Simulation summary

## hafnium sulfide (HfS2) (R-3m)
r2SCAN+rVV10 and r2SCAN results
dominant Raman mode frequency: 334 1/cm
strongest Raman peak area as % of total spectral area: 66
scattering efficiency of the strongest Raman line: 1600 ×10⁻⁹ per cm per sr
spectrally integrated Raman efficiency (all bands): 2500 ×10⁻⁹ per cm per sr
average electronic contribution to the dielectric constant: 7.24
observed: HfS2 (CdI2 type, P-3m1): electronic permittivity 6.2 (in the basal plane, 298 K, infrared reflectance)

## In3AsP2 (Cc)
r2SCAN+rVV10 and r2SCAN results
dominant Raman mode frequency: 299 1/cm
strongest Raman peak area as % of total spectral area: 13
scattering efficiency of the strongest Raman line: 510 ×10⁻⁹ per cm per sr
spectrally integrated Raman efficiency (all bands): 3800 ×10⁻⁹ per cm per sr
average electronic contribution to the dielectric constant: 10.49

## intermetallic ScAu2Al (Fm-3m)
DFT-r2SCAN results
dominant Raman mode frequency: 62 1/cm

## cesium lithium niobium sulfide (Cs2LiNbS4) (P-1)
r2SCAN+rVV10 and r2SCAN results
dominant Raman mode frequency: 430 1/cm
strongest Raman peak area as % of total spectral area: 16
scattering efficiency of the strongest Raman line: 250 ×10⁻⁹ per cm per sr
spectrally integrated Raman efficiency (all bands): 1600 ×10⁻⁹ per cm per sr
average electronic contribution to the dielectric constant: 3.80

## Sr2Zn2O2SeS (P3m1)
DFT-r2SCAN results
dominant Raman mode frequency: 77 1/cm
strongest Raman peak area as % of total spectral area: 25
scattering efficiency of the strongest Raman line: 69 ×10⁻⁹ per cm per sr
spectrally integrated Raman efficiency (all bands): 280 ×10⁻⁹ per cm per sr
average electronic contribution to the dielectric constant: 4.60

## strontium titanium oxide (Sr4Ti3O10) (I4/mmm)
DFT-r2SCAN results
dominant Raman mode frequency: 625 1/cm
strongest Raman peak area as % of total spectral area: 34
scattering efficiency of the strongest Raman line: 150 ×10⁻⁹ per cm per sr
spectrally integrated Raman efficiency (all bands): 450 ×10⁻⁹ per cm per sr
average electronic contribution to the dielectric constant: 5.09
observed: electronic permittivity 4.7 (powder, infrared reflectivity fit)

## cubic Na3PS4
DFT-r2SCAN results
dominant Raman mode frequency: 406 1/cm
strongest Raman peak area as % of total spectral area: 55
scattering efficiency of the strongest Raman line: 530 ×10⁻⁹ per cm per sr
spectrally integrated Raman efficiency (all bands): 960 ×10⁻⁹ per cm per sr
average electronic contribution to the dielectric constant: 3.91

## ordered Cd0.75Zn0.25S (P-43m)
DFT-r2SCAN results
dominant Raman mode frequency: 68 1/cm
strongest Raman peak area as % of total spectral area: 40
scattering efficiency of the strongest Raman line: 150 ×10⁻⁹ per cm per sr
spectrally integrated Raman efficiency (all bands): 370 ×10⁻⁹ per cm per sr
average electronic contribution to the dielectric constant: 5.51